r2SCAN shifted to the HSE06 gap + spin-orbit coupling predicts that Sc2YLi3Te6 [C2/m] has a refractive index at 589 nm (perpendicular to the ab plane) of 3.22, a refractive index at 589 nm (along b) of 3.76 and a refractive index at 589 nm (along a) of 3.77.
r2SCAN+rVV10 shifted to the HSE06 gap predicts that C15H8Br2N2 [P-1] has a refractive index at 589 nm (at 50° from a) of 1.76, a refractive index at 589 nm (at 35° from b) of 1.91 and a refractive index at 589 nm (at 26° from c) of 2.11.
r2SCAN shifted to the HSE06 gap gives SrMg2MnH8 [P-3m1] a refractive index at 589 nm (across c) of 2.07 and a refractive index at 589 nm (along c) of 1.99.
r2SCAN shifted to the HSE06 gap gives ZrRbCs2OF5 [I4mm] a refractive index at 589 nm (across c) of 1.53 and a refractive index at 589 nm (along c) of 1.61.
r2SCAN+U shifted to the HSE06 gap gives Fr2KNiF6 [I4/mmm] a refractive index at 589 nm (across c) of 1.63 and a refractive index at 589 nm (along c) of 1.56.
r2SCAN+U shifted to the HSE06 gap predicts that CrO5P [Cc] has a refractive index at 589 nm (at 24° from a) of 1.89, a refractive index at 589 nm (at 35° from c) of 1.95 and a refractive index at 589 nm (along b) of 1.97.
r2SCAN shifted to the HSE06 gap predicts that Pu2O5 [C2/c] has a refractive index at 589 nm (at 14° from c) of 2.25, a refractive index at 589 nm (at 39° from a) of 2.27 and a refractive index at 589 nm (along b) of 2.32.
r2SCAN shifted to the HSE06 gap gives CrZnO4 [C2/m] a refractive index at 589 nm (at 17° from a) of 2.31, a refractive index at 589 nm (along b) of 2.32 and a refractive index at 589 nm (at 32° from c) of 2.35.
r2SCAN shifted to the HSE06 gap gives Y2(SeO3)3 [P-1] a refractive index at 589 nm (at 23° from b) of 1.80, a refractive index at 589 nm (at 15° from a) of 1.85 and a refractive index at 589 nm (at 43° from c) of 1.94.
r2SCAN+rVV10 shifted to the HSE06 gap predicts that K4HoAc3S8 [R-3m] has a refractive index at 589 nm (across c) of 2.22 and a refractive index at 589 nm (along c) of 2.10.
r2SCAN+rVV10 shifted to the HSE06 gap gives YPm3Tl4S8 [R-3m] a refractive index at 589 nm (across c) of 2.74 and a refractive index at 589 nm (along c) of 2.81.
r2SCAN+rVV10 shifted to the HSE06 gap gives SnRbSbTe3 [P21/m] a refractive index at 589 nm (at 34° from c) of 3.79, a refractive index at 589 nm (along b) of 4.62 and a refractive index at 589 nm (at 54° from a) of 4.35.
r2SCAN+rVV10 shifted to the HSE06 gap gives PaSr2Rb3Te6 [C2/m] a refractive index at 589 nm (perpendicular to the ab plane) of 2.46, a refractive index at 589 nm (along b) of 2.60 and a refractive index at 589 nm (along a) of 2.60.
r2SCAN shifted to the HSE06 gap gives LaSrSi4N7 [P63mc] a refractive index at 589 nm (across c) of 2.19 and a refractive index at 589 nm (along c) of 2.20.
r2SCAN+rVV10 shifted to the HSE06 gap predicts that C8H24La2O20P4 [P-1] has a refractive index at 589 nm (at 28° from b) of 1.62, a refractive index at 589 nm (nearly perpendicular to the bc plane) of 1.70 and a refractive index at 589 nm (at 37° from c) of 1.74.
r2SCAN+U+rVV10 shifted to the HSE06 gap gives MoK2Br4F2 [Fmmm] a refractive index at 589 nm (along a) of 1.79, a refractive index at 589 nm (along b) of 2.06 and a refractive index at 589 nm (along c) of 1.97.
r2SCAN+U shifted to the HSE06 gap predicts that KNiH9C2O10 [P-1] has a refractive index at 589 nm (at 56° from b) of 1.47, a refractive index at 589 nm (at 29° from a) of 1.59 and a refractive index at 589 nm (at 37° from b) of 1.62.
r2SCAN+rVV10 shifted to the HSE06 gap predicts that CdTmCsBr6 [P312] has a refractive index at 589 nm (across c) of 1.79 and a refractive index at 589 nm (along c) of 1.78.
r2SCAN shifted to the HSE06 gap predicts that ordered Rb0.25Li0.75NO3 [R32] has a refractive index at 589 nm (across c) of 1.74 and a refractive index at 589 nm (along c) of 1.44.
r2SCAN+rVV10 shifted to the HSE06 gap predicts that PaLiBr6 [C2/m] has a refractive index at 589 nm (along b) of 2.02, a refractive index at 589 nm (at 55° from c) of 2.06 and a refractive index at 589 nm (at 35° from a) of 2.08.
r2SCAN+rVV10 shifted to the HSE06 gap gives AgRbCsAs [P21/m] a refractive index at 589 nm (at 36° from a) of 2.62, a refractive index at 589 nm (at 52° from c) of 3.26 and a refractive index at 589 nm (along b) of 3.60.
r2SCAN+rVV10 shifted to the HSE06 gap gives C12H19N5O2 [P-1] a refractive index at 589 nm (at 27° from c) of 1.60, a refractive index at 589 nm (at 15° from b) of 1.81 and a refractive index at 589 nm (nearly perpendicular to the bc plane) of 2.00.
r2SCAN+U+rVV10 shifted to the HSE06 gap predicts that MnPbBr6 [P-31m] has a refractive index at 589 nm (across c) of 1.55 and a refractive index at 589 nm (along c) of 1.94.
r2SCAN shifted to the HSE06 gap predicts that alpha-W2YKO8 has a refractive index at 589 nm (at 63° from c) of 2.07, a refractive index at 589 nm (at 22° from a) of 2.11 and a refractive index at 589 nm (along b) of 2.11. As measured, it has a refractive index of 2.053 (at 1060 nm, greatest principal value, Sellmeier fit to minimum-deviation measurements).